First-principles data

1. tetragonal Hf2Co2Pt in P4/mbm: DFT-r2SCAN V/N 15.5 Å³/atom
2. trigonal TaSi2C3 in P3m1, uniaxial strain ε = -1% along [0001]: N12 V/N 11.2 Å³/atom
3. monoclinic Cs2Li4Ac2BiSb3 in Cm: PET-MAD-S 1.6 (machine-learned potential) V/N 34.4 Å³/atom
4. RbNa(NO3)2 in I-42d: DFT-r2SCAN V/N 16.6 Å³/atom
5. orthorhombic Co2NiIr3 in Cmmm: DFT-r2SCAN V/N 12.6 Å³/atom
6. rock-salt cesium bromide: r2SCAN+rVV10 V/N 47.1 Å³/atom
7. tetragonal Mn3WV8 in P-4m2: SevenNet-0 (machine-learned potential) V/N 13.3 Å³/atom
8. monoclinic AlV2O4 in C2/m: r2SCAN+U V/N 10.1 Å³/atom; vs observed: AlV2O4 (Fd-3m): volume 9.82 Å³/atom (diffraction)
9. Sr2CdO3 in P-3m1: r2SCAN+rVV10 V/N 15.4 Å³/atom
10. trigonal KGdAu2Sb2 in P-3m1: r2SCAN+rVV10 V/N 27.7 Å³/atom
11. monoclinic C10H12N2 in Cc, at a pressure of 2 GPa: SCAN+rVV10 (remark: doubtful: the cell isn't fully relaxed) V/N 7.7 Å³/atom; vs observed: C10H12N2 (Cc) at ambient pressure: volume 8.86 Å³/atom (100 K, diffraction)
12. orthorhombic Ti2NbNi in Cmmm: DFT-r2SCAN V/N 15.4 Å³/atom
13. Ca5Au4Al in P4/mmm: DFT-r2SCAN V/N 24.0 Å³/atom
14. orthorhombic NbWRuNi5 in Pmm2, biaxial ε_∥ = -2%, (001) plane: PET-OMat-S (machine-learned potential) V/N 12.4 Å³/atom
15. CaY4Ni2Bi in I4/mcm: DFT-r2SCAN V/N 25.2 Å³/atom
16. tetragonal La32BTe23 in I-4: r2SCAN+rVV10 V/N 31.2 Å³/atom